Formula  Symmetry  Case  Theory  Remark  Result  expt.
Mo3S2Se6Ti  P3m1  -1.5% biaxial strain in the (0001) plane  rVV10  -  softest optical mode frequency at q = 0 (negative if unstable) 15.68 cm^-1  -
Fd-3m Lu2Ti2O7(100) on R-3c Al2O3(01-12)  -  -  r2SCAN+rVV10  -  ideal work of separation 1.69 J/m2; shortest distance across the interface 1.80 Å; interface dipole potential 0.373 eV  -
barium palladium tin phosphide Ba2Pd6SnP  R-3m  neutral v(Pd) defect, 30-atom cell  r2SCAN  doubtful: the average over energy may be far from the value at the Fermi level itself, and can even change the other way  mean density of states in a window of roughly ±0.4 eV centred on E_F 0.378 states/eV per atom  -
hafnium iron cobalt boride HfFeCoB2  I-4m2  -  r2SCAN  -  interband part of Im ε(ω) at a photon energy of 0.5 eV 42; interband part of Im ε(ω) at a photon energy of 0.75 eV 49; interband part of Im ε(ω) at a photon energy of 1 eV 41; interband part of Im ε(ω) at a photon energy of 1.25 eV 31; interband part of Im ε(ω) at a photon energy of 1.5 eV 25; interband part of Im ε(ω) at a photon energy of 2 eV 20  -
Ca2CrO6Sb  P21/c  -  r2SCAN+U  -  site-projected magnetic moment of Cr 2.44 μ_B  ordered moment = 2.6 μB (for Cr, low-temperature neutron powder diffraction)
BiCuSF2  Cmcm  -  r2SCAN shifted to the HSE06 gap with spin–orbit coupling  -  refractive index n_a at 589 nm 2.61; index of refraction for b-polarized light (589 nm) 2.73; index of refraction along c at a wavelength of 589 nm 2.31  -
Ag3Sn (001) (Pmmn) covered by Ir3Si4 (100) (Pnma)  -  -  r2SCAN+rVV10  -  ideal work of separation 2.05 J/m2; shortest distance across the interface 2.36 Å; contact potential difference Φ(Ir3Si4) − Φ(Ag3Sn) 0.30 eV  -
B2BaFeO6  P-1  -  r2SCAN+U  -  m_e* (DOS) 5.3 m₀; conduction-band effective DOS at 300 K 3.1e+20 cm⁻³; E(next same-spin CB) − E(lowest CB) 1.83 eV; m_h 4.9 m₀; density-of-states mass m_d* for holes 7.7 m₀; N_V (300 K) 5.4e+20 cm⁻³  -
bismuth gallium oxide Bi25GaO39  P1  Ni(Ga) defect  r2SCAN with HSE06 band edges  -  (−/0) thermodynamic transition level above the valence band edge 1.92 eV; (−/0) thermodynamic transition level below the conduction band edge 1.50 eV; (3−/−) thermodynamic transition level above the valence band edge 3.19 eV  -
scandium manganese ruthenium silicide Sc2MnRu5Si2  P4/mbm  -  r2SCAN  -  formation energy from the elements -0.61 eV/atom  -
calcium triphosphide  P-1  -  r2SCAN  -  elastic constant C24 -20.4 GPa; elastic constant C25 10.1 GPa; elastic constant C26 3.1 GPa; elastic constant C34 13.5 GPa; elastic constant C35 0.3 GPa; elastic constant C36 -7.3 GPa  -
TeS2  Pbcn  -  r2SCAN+rVV10  -  conduction-band effective mass 0.40 m₀  -
inverse spinel magnesium ferrite  Imma  -  r2SCAN+U  -  Fe–O nearest-neighbor distance 1.89 Å; Mg–O nearest-neighbor distance 2.06 Å  -
copper palladium fluoride CuPdF4  P21/c  -  r2SCAN+rVV10  -  ω_max 592 cm^-1; maximum ω_LO(Γ) 592 cm^-1; mean phonon frequency 274 cm^-1; Debye characteristic temperature from the first moment of the phonon spectrum 526 K; largest gap in the phonon spectrum 24 cm^-1; vibrational energy at 0 K 51.0 meV/atom  -
Sc5Co4Ag intermetallic  P4/mmm  -  r2SCAN  -  bulk modulus B_0 95 GPa  -
La4CuZn intermetallic  P4/mmm  -  r2SCAN  -  site-projected magnetic moment of Cu -0.03 μ_B; site-projected magnetic moment of Zn -0.07 μ_B  -